DFT results

Formula & Symmetry & Case & experimental value & Functional & Remark & Result \\
\hline
Sc$_{6}$Cu$_{5}$Zn & Cmmm & substitutional Hf impurity at the Sc site (HfSc) (next to 7 Cu, 6 Sc and 1 Zn), 1 in every 18 substituted & - & HSE06 & - & D(E) averaged from about 0.4 eV below to about 0.4 eV above E$_{F}$ 0.554 states/eV per atom \\
Pd$_{2}$AuCuSn$_{4}$ & P312 & - & - & rev-vdW-DF2 & - & D(E) averaged from about 0.4 eV below to about 0.4 eV above E$_{F}$ 0.388 states/eV per atom \\
FeCo10Ni & Pmm2 & at 20 GPa & - & PBEsol & - & D(E) averaged from about 0.4 eV below to about 0.4 eV above E$_{F}$ 1.147 states/eV per atom; spin polarization near E$_{F}$ -14.72 %; maximum spin magnetic moment on a single atom 1.974 μ_B \\
Ta3Co7MoAl & P3m1 & - & - & PBEsol & - & D(E) averaged from about 0.4 eV below to about 0.4 eV above E$_{F}$ 1.080 states/eV per atom; spin polarization near E$_{F}$ -2.22 %; maximum spin magnetic moment on a single atom 0.168 μ_B \\
Mg2Ir2Si & P4/mbm & - & - & r2SCAN & - & D(E) averaged from about 0.4 eV below to about 0.4 eV above E$_{F}$ 0.390 states/eV per atom \\
Y$_{6}$In$_{2}$CO & Fm-3m & substitutional S impurity at the O site (SO), 1 in every 4 substituted & - & vdW-DF3-opt1 & - & D(E) averaged from about 0.4 eV below to about 0.4 eV above E$_{F}$ 0.419 states/eV per atom \\
V$_{5}$Ge$_{3}$ & P6$_{3}$/mcm & +2% axial strain in the [1-100] direction & - & PBEsol & doubtful: this method may have relaxed the cell to another structure than the given one & D(E) averaged from about 0.4 eV below to about 0.4 eV above E$_{F}$ 0.811 states/eV per atom; maximum spin magnetic moment on a single atom 0.000 μ_B; strain energy -3.432 meV per atom; longitudinal stress in uniaxial tension (+) or compression (−) 0.691 GPa \\
MoW$_{2}$Pt$_{6}$Cu$_{3}$ & Cmmm & - & - & optPBE-vdW & - & D(E) averaged from about 0.4 eV below to about 0.4 eV above E$_{F}$ 0.565 states/eV per atom; formation energy referenced to the P4/mmm phases of WPt$_{2}$Cu and MoPt$_{2}$Cu -1.507 meV per atom \\
Ti$_{2}$NbPd & Cmmm & - & - & HSE06 & - & D(E) averaged from about 0.4 eV below to about 0.4 eV above E$_{F}$ 0.708 states/eV per atom \\
Pd$_{4}$Cd$_{3}$ & R-3 & - & - & r2SCAN & - & D(E) averaged from about 0.4 eV below to about 0.4 eV above E$_{F}$ 0.346 states/eV per atom \\
SrMnSn$_{3}$ & Pm-3m & - & - & r2SCAN & not the ground state & D(E) averaged from about 0.4 eV below to about 0.4 eV above E$_{F}$ 0.739 states/eV per atom; maximum spin magnetic moment on a single atom 3.283 μ_B \\
Cr5Al8 & R3m & Mo substituting for Cr (next to 3 Al and 9 Cr), 1 in 10 & - & HLE17 & doubtful & D(E) averaged from about 0.4 eV below to about 0.4 eV above E$_{F}$ 0.492 states/eV per atom; spin polarization near E$_{F}$ -10.49 %; total magnetic moment per cell 25.84 μ_B; maximum spin magnetic moment on a single atom 3.398 μ_B \\
Sc5CCl8 & C2/m & - & - & mBEEF & - & D(E) averaged from about 0.4 eV below to about 0.4 eV above E$_{F}$ 0.332 states/eV per atom \\
Cd2SnSiAs4 & I-42m & - & - & mBEEF & - & D(E) averaged from about 0.4 eV below to about 0.4 eV above E$_{F}$ 0.113 states/eV per atom \\
manganese diboride & P6/mmm & +2.4% axial strain in the [0001] direction & unstrained MnB2 (P6/mmm): ordered moment = 2.6 μB (powder, for Mn, neutron diffraction) & PBEsol & - & D(E) averaged from about 0.4 eV below to about 0.4 eV above E$_{F}$ 0.273 states/eV per atom; maximum spin magnetic moment on a single atom 2.227 μ_B; MCA energy (positive for easy-axis anisotropy) -0.022 meV per atom; magnetocrystalline anisotropy constant K (K > 0 for an easy axis) -0.470 MJ/m³; orbital moment of the most magnetic element 0.006 μ_B; strain energy 3.841 meV per atom \\
Ti4Pd & I4/mmm & W substituting for Ti (next to 1 Pd and 13 Ti), 1 in 20 & - & PBEsol & - & D(E) averaged from about 0.4 eV below to about 0.4 eV above E$_{F}$ 1.208 states/eV per atom \\